DFT results

At the r²SCAN level, the barium niobium antimonide BaNbSb2 (R-3m) shows a volume of 30.1 Å³ per atom.
According to r2SCAN+rVV10 with HSE06 band edges, F on Cl's site in Rb2PtCl6 (Fm-3m) (in the growth that favours it most) has a defect formation energy ΔH_D,q (q = 0, E_F = E_V) of 0.20 eV.
According to HSE06, ZnScAlS4 (Imma) has a calculated minimum direct band gap of 2.12 eV and a calculated SOC-corrected band gap of 2.11 eV.
According to r2SCAN and PBEsol+U, AgCrSnS3 (Cmcm) has a vibrational frequency with the highest IR intensity of 271 1/cm, an integrated intensity of the strongest infrared absorption band of 568 km/mol, a total IR intensity of 2037 km/mol and a largest ω_LO among the polar modes of 357 1/cm.
At the GGA-PBEsol level, the (100) surface of Mg2GaAl2 intermetallic (P2/m) (13.0 Å thick) shows an electronic DOS in a window of about ±0.2 eV centered on the Fermi energy of 0.408 states/eV per atom.
According to r²SCAN, Ba2Zn3Ga (Cm) has a ħω_p (intraband, unscreened) of 2.46 eV, a lowest principal unscreened plasma frequency of 1.85 eV, a lowest plasmon frequency of 9.48 eV, a plasmonic quality factor −ε_1/ε_2 at 633 nm of 0.12, a solar energy absorption of an opaque layer of 45 % and a daylight transmittance of a 10 nm film of 31 %.
At the r2SCAN+rVV10 level, P-3m1 Ba5Nb4O15(0001) on Pnnm RuSb2(010) shows a work per unit area to separate the interface into two free surfaces of 0.30 J/m2, a minimum interfacial distance of 3.30 Å and a dipole-induced potential shift at the interface of -0.72 eV.
At the EV93 level, Sb substituting for Ta in Ta2O5 (Pmmn) (25% Sb) shows a calculated widest band gap in the vicinity of the Fermi level of 1.774 eV and a calculated highest occupied to lowest unoccupied eigenvalue gap of 1.774 eV. Experimentally, undoped Ta2O5 (phase not stated) has a band gap of 4.0 eV (approximate).
At the PET-OMat-S (machine-learned potential) level, RuCo3Ni2 intermetallic (P3m1) shows a shear modulus (VRH average) of 97.09 GPa, an E_VRH of 249.8 GPa, an elastic stiffness constant C11 of 345.7 GPa, an elastic stiffness constant C12 of 141.9 GPa, an elastic stiffness constant C13 of 110.5 GPa and an elastic stiffness constant C33 of 340.1 GPa.
At the r2SCAN+rVV10 level, the potassium samarium magnesium chloride KSmMgCl6 (P-31c) (remark: 4f levels left out) shows an energy above the hull (EAH) of 48 meV per atom and a volumetric mass density of 2.72 g cm⁻³.
According to r2SCAN+rVV10, Pbca HfO2(011) on P2/c Lu2WO6(100) has a work per unit area to separate the interface into two free surfaces of 2.01 J/m2, a minimum interfacial distance of 1.97 Å and a dipole-induced potential shift at the interface of 0.61 eV.
According to r2SCAN+rVV10, a-La22.4Al8.3Ti4.2Nb3O62 (remark: a learned potential made the glass; this method failed its lab check; its conductivities tend to be low) has a κ_AF at 100 K of 0.398 W/m·K, a κ_AF at 150 K of 0.538 W/m·K, a κ_AF at 200 K of 0.637 W/m·K, a κ_AF at 250 K of 0.705 W/m·K, a κ_AF at 400 K of 0.812 W/m·K and a κ_AF at 500 K of 0.845 W/m·K.
At the r2SCAN+SOC level, electrons as charge carriers in strontium indium oxide Sr2In2O5 (C2/m) shows a Seebeck coefficient α for a doping density of 1e+18/cm³ at 900 K of -482 μV K⁻¹, a Seebeck coefficient α for a doping density of 1e+19/cm³ at 900 K of -287 μV K⁻¹ and a Seebeck coefficient α for a doping density of 1e+20/cm³ at 900 K of -118 μV K⁻¹.
According to r²SCAN, YFe3 intermetallic (R-3m) has a spin magnetic moment μ_S on the yttrium atom of 0.52 μ_B and a spin magnetic moment μ_S on the iron atom of 2.70 μ_B. When YFe3 (R-3m) is measured, the ordered moment is 1.77 μB (polycrystal, for Fe, 2 K, mean over Fe sites).
According to vdW-DF-cx, the ruthenium silicide RuSi (C2/m) has a volume of 14.9 Å³ per atom.
According to r2SCAN+SOC, the tin sulfide Sn3S4 (C2/m) has a spin splitting of the valence band of 0.00 meV, a valence-band spin-splitting strength α_v of 0.00 eV Å, a spin-orbit-induced spin splitting in the conduction band of 0.00 meV and a CB spin-splitting coefficient α of 0.00 eV Å.